Computed values

Crystal  Space group  System  Method  Remark  Result  expt.
Nb2CSb  #166  substitutional germanium impurity at the antimony site, 1 out of 13  HSEsol  -  density of electronic states g(E) within roughly 0.4 eV on either side of the Fermi level 0.503 states/eV per atom  -
Na2Y2UTe6  C2/m  -  r²SCAN+rVV10  -  energy offset ΔE to the next same-spin valence band 0.00 eV  -
Mg6ZrO8  Fm-3m  O vacancy, site 24e at 0.24 0 0  r²SCAN with HSE06 band edges  The perfect crystal gains by a distortion that a defect or a carrier set off in another calculation, so it is probably unstable at 0 K, and these numbers are for the undistorted form  emission linewidth at 300 K for electron capture by the +2 charge state 0.73 eV  -
IrNiV  #8  -  r2SCAN  -  magnetic moment 0.0 μ_B/atom  -
Mg3Co2Mn  #123  lattice fixed to that of MnCo2Tl3  r2SCAN  -  second-order elastic constant C13 22.62 GPa; second-order elastic constant C33 38.50 GPa; second-order elastic constant C44 42.49 GPa; maximum spin magnetic moment on a single atom 4.544 μ_B; Poisson's ratio from the Hill-averaged bulk and shear moduli 0.171; longitudinal sound velocity v_l (polycrystalline) 4.455 km/s  -
Au2La3N  #63  -  r2SCAN  -  average QTAIM charge of La 1.59 e; average QTAIM charge of Au -1.52 e; average QTAIM charge of N -1.73 e  -
PtPd3Y2Ge4  #115  -  r2SCAN  -  Fermi-level density of states 0.50 per eV per atom  -
rhombohedral lanthanum cobalt manganese oxide  -  -  r²SCAN+U  -  spontaneous magnetization 0.59 T  La2CoMnO6 (P21/c): saturation moment per atom = 0.568 μB (powder, 5 K, vibrating-sample magnetometry at 5 T)
Li3PSe3S  #8  -  PET-MAD-S 1.6 (machine-learned potential)  -  softest optical mode frequency at q = 0 (negative if unstable) 66.71 cm^-1  -
CrScSr3O6  #167  -  Boltzmann equation in r²SCAN+U  without scattering by spins  lattice thermal conductivity anisotropy κ_max/κ_min at 300 K (r2SCAN+U, BTE) 2.34; lattice thermal conductivity along the least conductive direction at 300 K (BTE, r2SCAN+U) 5.52 W/(m·K); average κ_lat (r2SCAN+U, 300 K) 7.98 W/(m·K)  -
TaCo2Ni  I-4m2  -  r2SCAN  -  Ta spin moment magnitude (with SOC) 0.24 μ_B; total spin moment (SOC included) 2.07 μB per formula unit  -
γ-MoC  P-6m2  -  r2SCAN  -  cell volume per atom 10 Å³/atom  -
MnYTe3  #2  -  r²SCAN+rVV10  -  calculated electronic band gap 0.8 eV  -
CdCu2SiTe2S2  #42  substitutional nitrogen impurity at the sulfur site, under the most favorable growth conditions for the defect  r²SCAN with HSE06 band edges  -  charge-state 0 formation energy (E_F at the VB maximum) 3.26 eV; charge-state -1 formation energy (E_F at the VB maximum) 3.31 eV  -
Co3BaO6  #12  -  r²SCAN+U  -  F_vib(50 K) 77 meV atom⁻¹; F_vib(100 K) 76 meV atom⁻¹; F_vib(200 K) 69 meV atom⁻¹; F_vib(298 K) 55 meV atom⁻¹; F_vib(600 K) -19 meV atom⁻¹; F_vib(1000 K) -171 meV atom⁻¹  -
TiTe4  #124  -  PBEsol with spin–orbit coupling  -  electrical resistivity at 300 K 62 micro-ohm cm  -